ZrIrP (P-62m) by DFT-r2SCAN => net magnetic moment μ 0.04 μB/atom
CsRbMoSeS2 (C2/m) by r2SCAN+rVV10 => net magnetic moment μ 0.00 μB/atom
Li2Si4O9 (C2/c) by DFT-r2SCAN => net magnetic moment μ 0.00 μB/atom
Heusler FeCo2Ga by WC => net magnetic moment μ 1.25 μB/atom [observed: saturation moment per atom = 1.292 μB]
stillwellite-type BaBPO5 by PBE0 => net magnetic moment μ 0.00 μB/atom
HfNbMn2 (P4/mmm) by DFT-r2SCAN => net magnetic moment μ 0.14 μB/atom
ErHCl, 2D form, two layers, parallel, Cl over H by rVV10 => net magnetic moment μ 0.88 μB/atom
Fe2Ga (P-3m1) by DFT-r2SCAN => net magnetic moment μ 1.66 μB/atom
Ti2Mn2Ru (R-3m) by LDA (VWN) => net magnetic moment μ 0.80 μB/atom
Hf2MoAl3 (R-3m) by DFT-r2SCAN => net magnetic moment μ 0.00 μB/atom
HfTiPdAg (P4mm) by DFT-r2SCAN => net magnetic moment μ 0.00 μB/atom
Gd3CO2 (Immm) by DFT-r2SCAN => net magnetic moment μ 0.00 μB/atom
Ba15Zr4Ti12SnO48 (R3m) by DFT-HSE06 => net magnetic moment μ 0.00 μB/atom
PbCoPuO6 (P-31c) by r2SCAN+U => net magnetic moment μ 0.00 μB/atom
HgIn (I4_1md) by DFT-r2SCAN => net magnetic moment μ 0.00 μB/atom
C15 LaMg2 by DFT-r2SCAN => net magnetic moment μ 0.00 μB/atom